{"formula": "MgZn2O3", "sg": "P-3m1, No. 164", "xc": "SG4", "calculated smallest valence-to-conduction band gap at the same k-point [eV]": 1.795, "measured": "MgZn2O3 (alloy, P63mc): band gap = 3.99 eV (film, optical transmission)"}
{"formula": "SnCd2Cs4Si", "sg": "Amm2, No. 38", "xc": "LC-ωPBE+SOC", "calculated smallest valence-to-conduction band gap at the same k-point [eV]": 4.158, "G_H [GPa]": 5.79, "Hill-averaged Young's modulus [GPa]": 15.32, "ν_VRH": 0.322, "longitudinal wave velocity of the polycrystalline aggregate [km/s]": 2.251, "isotropic aggregate V_S [km/s]": 1.153}